First-principles data

compound  space group  observed  theory  remark  E_form [eV per atom]
La3Ga4Cl  I4/mcm  -  r²SCAN  -  -1.15
gamma′-Fe4N  Pm-3m  formation enthalpy -0.0226 eV per atom (at 298 K)  PBE0  -  -0.06
La4Ti9Si4O30  C2/m  -  r2SCAN+U  -  -3.42
Sr2IrGe  Amm2  -  PBEsol  -  -0.45
La2AuO2  I4/mmm  -  r²SCAN  -  -2.76
In6Ga  P21/c  -  r²SCAN  -  0.00
CsAuC2  P42/mmc  -  PET-MAD-S 1.6 (machine-learned potential)  -  0.07
Hf3S5Te  P31m  -  r²SCAN  doubtful: it includes the strain energy of another functional's geometry  -1.69
BiSb3SeTe5  Pm  -  rVV10  -  -0.17
Ho3Al5O12  Ia-3d  -  r²SCAN  -  -3.61
TaPt5Si  P4/mmm  -  r²SCAN  -  -0.74
MgCd2ZnSe4  P3m1  -  LDA  doubtful: it includes the strain energy of another functional's geometry  -0.71